We ran DFT-r2SCAN on Sr3Pd4As4 [Pmmm] and found that its magnetic moment per atom is 0.00 μB/atom. We ran DFT-PBEsol on Ni5AuIn2 [I4/mmm] (fixed CoNi5In2 cell) and found that its magnetic moment per atom is 0.04 μB/atom. When CaV3O8 [C2/m] is calculated with r2SCAN+U, the magnetic moment per atom is 0.08 μB/atom. We ran DFT (LDA) on L10 IrMn [P4/mmm] (+1.5% axial strain in the [001] direction) and found that its magnetic moment per atom is 0.00 μB/atom. We ran r2SCAN+rVV10 on CaAc2AgAs3 [R3m] and found that its magnetic moment per atom is 0.00 μB/atom. When Zn5CrSn5N12 [Pc] is calculated with DFT-r2SCAN, the magnetic moment per atom is 0.00 μB/atom. We ran r2SCAN+U on CaCo(AsO4)F [C2/c] and found that its magnetic moment per atom is 0.00 μB/atom. When Bi2NiMnO6 [P21/c] is calculated with r2SCAN+U, the magnetic moment per atom is 0.50 μB/atom. Experiment gives Bi2NiMnO6 (monoclinic rock-salt ordered double perovskite, C2) a saturation moment per atom of 0.41 μB (ceramic, 5 K, SQUID magnetometry). When Ga2HfSe2S2 [R3m] is calculated with DFT-r2SCAN, the magnetic moment per atom is 0.00 μB/atom. When YFe2Co [R-3m] is calculated with DFT-r2SCAN, the magnetic moment per atom is 1.49 μB/atom. We ran OFR2 on PtAg2 [P-3m1] and found that its magnetic moment per atom is 0.00 μB/atom. When BaRuB [P4/nmm] is calculated with DFT-r2SCAN (remark: the magnetic order is undecided), the magnetic moment per atom is 0.24 μB/atom. We ran DFT-r2SCAN on YFe6Ge6 [P6/mmm] and found that its magnetic moment per atom is 0.00 μB/atom. We ran DFT-r2SCAN on MgCoNi2C [P4/mmm] and found that its magnetic moment per atom is 0.23 μB/atom. We ran r2SCAN0 on Y2ZrO5 [Cmcm] and found that its magnetic moment per atom is 0.00 μB/atom. We ran HSE06+D3 on scacchite (MnCl2) [R-3m] (remark: D3 may have made this false; in its own antiferromagnetic order) and found that its magnetic moment per atom is 0.00 μB/atom.